Calculated properties

PrOF [R-3m]
functional: r2SCAN+rVV10
theoretical density: 6.39 g/cc
formation energy ΔE_cp relative to the most competing phases: -54 meV/atom
measured: PrOF (phase not stated): density 6.4 g/cm³

SrNi2As2 [No. 139]
functional: DFT-r2SCAN
theoretical density: 6.46 g/cc
E_coh: 4.10 eV atom⁻¹
DOS at the Fermi level: 0.63 per eV per atom

KNi2S3 [No. 166]
functional: DFT-r2SCAN
theoretical density: 3.45 g/cc
formation energy ΔE_cp relative to the most competing phases: 13 meV/atom
E_coh: 3.92 eV atom⁻¹

WO2Cl2 [Pmc21]
functional: r2SCAN+D4
theoretical density: 4.01 g/cc
measured: WO2Cl2 (phase not stated): density 4.67 g/cm³

cubic CsSnI3 [Pm-3m]
functional: r2SCAN+rVV10
theoretical density: 4.51 g/cc
formation energy ΔE_cp relative to the most competing phases: 27 meV/atom
E_coh: 2.76 eV atom⁻¹

BaAuSnSb [Cmcm]
functional: r2SCAN+rVV10
theoretical density: 8.17 g/cc
E_coh: 3.83 eV atom⁻¹
DOS at the Fermi level: 0.369 per eV per atom

V6PtAu [No. 200]
functional: DFT-r2SCAN
theoretical density: 10.24 g/cc
E_coh: 4.94 eV atom⁻¹
DOS at the Fermi level: 0.85 per eV per atom

rhombohedral LaOF [No. 166]
functional: DFT-r2SCAN
theoretical density: 6.04 g/cc
formation energy ΔE_cp relative to the most competing phases: -58 meV/atom
E_coh: 6.71 eV atom⁻¹
measured: LaOF (CaF2 type, Fm-3m): density 6 g/cm³ (X-ray density from lattice constants, X-ray diffraction)

Li2Mo3Ir15 [C2/m]
functional: DFT-r2SCAN
theoretical density: 18.80 g/cc
formation energy ΔE_cp relative to the most competing phases: 33 meV/atom
E_coh: 6.61 eV atom⁻¹
DOS at the Fermi level: 0.63 per eV per atom

AgBiSbAs5P8 [No. 62]
functional: DFT-r2SCAN
theoretical density: 4.10 g/cc
formation energy ΔE_cp relative to the most competing phases: 21 meV/atom
E_coh: 3.08 eV atom⁻¹

YMo2Si2C [P4/mmm]
functional: DFT-r2SCAN
theoretical density: 6.21 g/cc
formation energy ΔE_cp relative to the most competing phases: 72 meV/atom
E_coh: 5.86 eV atom⁻¹
DOS at the Fermi level: 0.46 per eV per atom

Ni2IrZnN [No. 123]
functional: DFT-r2SCAN
theoretical density: 11.37 g/cc
E_coh: 4.52 eV atom⁻¹
DOS at the Fermi level: 0.64 per eV per atom

hexagonal Ge2Sb2Te5 [No. 164]
functional: DFT-PBE
theoretical density: 5.99 g/cc
formation energy ΔE_cp relative to the most competing phases: 19 meV/atom
E_coh: 2.86 eV atom⁻¹
DOS at the Fermi level: 0.064 per eV per atom
measured: density 6.35 g/cm³ (trigonal, single crystal, X-ray density)

MgAu2F12 [No. 115]
functional: r2SCAN+rVV10
theoretical density: 4.76 g/cc
formation energy ΔE_cp relative to the most competing phases: 141 meV/atom
E_coh: 2.81 eV atom⁻¹

FrLiMg2Bi2 [No. 164]
functional: DFT-r2SCAN
theoretical density: 5.79 g/cc
formation energy ΔE_cp relative to the most competing phases: 32 meV/atom

Hf(TeO3)2 [No. 14]
functional: DFT-PBE
theoretical density: 5.10 g/cc
E_coh: 5.15 eV atom⁻¹

WMoSe4 [Pmma]
functional: r2SCAN+rVV10
theoretical density: 7.98 g/cc
E_coh: 4.89 eV atom⁻¹

CeRh5As3 [No. 63]
functional: DFT-PBE
theoretical density: 9.32 g/cc
formation energy ΔE_cp relative to the most competing phases: 105 meV/atom
E_coh: 5.26 eV atom⁻¹
DOS at the Fermi level: 1.01 per eV per atom

Hf5CuTe2 [I4/mcm]
functional: r2SCAN+rVV10
theoretical density: 12.57 g/cc
formation energy ΔE_cp relative to the most competing phases: 65 meV/atom
E_coh: 5.76 eV atom⁻¹
DOS at the Fermi level: 0.41 per eV per atom

MoSCl [No. 216]
functional: DFT-r2SCAN
theoretical density: 4.67 g/cc
formation energy ΔE_cp relative to the most competing phases: -22 meV/atom
E_coh: 4.37 eV atom⁻¹

CH5B5 [P-1]
functional: r2SCAN+rVV10
theoretical density: 1.30 g/cc
formation energy ΔE_cp relative to the most competing phases: 23 meV/atom
E_coh: 4.76 eV atom⁻¹

MgIr2Pt2Zn3 [No. 123]
functional: DFT-r2SCAN
theoretical density: 14.67 g/cc
E_coh: 4.44 eV atom⁻¹
DOS at the Fermi level: 0.26 per eV per atom

MgAuIn [No. 216]
functional: DFT-PBE
theoretical density: 8.03 g/cc
formation energy ΔE_cp relative to the most competing phases: -1 meV/atom
E_coh: 2.69 eV atom⁻¹
DOS at the Fermi level: 0.41 per eV per atom

Gd2S3-type Sc2O3
functional: DFT-r2SCAN
theoretical density: 4.44 g/cc
formation energy ΔE_cp relative to the most competing phases: 151 meV/atom
E_coh: 7.02 eV atom⁻¹
measured: Sc2O3 (Ia-3): cohesive energy 7.03 eV per atom (with the zero-point motion left in, extrapolated to 0 K, from enthalpies of formation and atomisation); Sc2O3 (body-centred cubic, Ia-3): density 3.864 g/cm³

GeSi2O6 [No. 43]
functional: DFT-PBE
theoretical density: 2.63 g/cc
E_coh: 5.89 eV atom⁻¹

TcBr3 [No. 15]
functional: r2SCAN+rVV10
theoretical density: 5.43 g/cc
formation energy ΔE_cp relative to the most competing phases: 26 meV/atom
E_coh: 3.28 eV atom⁻¹

HfCu2Zn [No. 225]
functional: DFT-r2SCAN
theoretical density: 10.76 g/cc
E_coh: 4.12 eV atom⁻¹
DOS at the Fermi level: 0.31 per eV per atom

NiAs-type NiTe [P63/mmc]
functional: DFT-PBEsol
theoretical density: 8.743 g/cc
mean NN distance: 2.611 Å
a-axis lattice constant: 3.973 Å
c lattice constant: 5.177 Å
Te-site bond length averaged over the 6 nearest neighbours: 2.634 Å
measured: density 8.47 g/cm³ (imgreite, calculated from X-ray cell), a = 3.97 Å (NiAs type)

cubic CsGeBr3 [No. 221]
functional: DFT-r2SCAN
theoretical density: 4.34 g/cc
E_coh: 2.93 eV atom⁻¹

Si8B2As4O25 [No. 146]
functional: r2SCAN+rVV10
theoretical density: 2.79 g/cc
formation energy ΔE_cp relative to the most competing phases: 53 meV/atom
E_coh: 5.94 eV atom⁻¹

MoOs2B [P-6m2]
functional: DFT-r2SCAN
theoretical density: 16.09 g/cc
formation energy ΔE_cp relative to the most competing phases: 163 meV/atom
E_coh: 7.11 eV atom⁻¹
DOS at the Fermi level: 0.61 per eV per atom

Li6GdAg3 [No. 12]
functional: DFT-r2SCAN
theoretical density: 4.60 g/cc
formation energy ΔE_cp relative to the most competing phases: 31 meV/atom
E_coh: 2.32 eV atom⁻¹
DOS at the Fermi level: 0.40 per eV per atom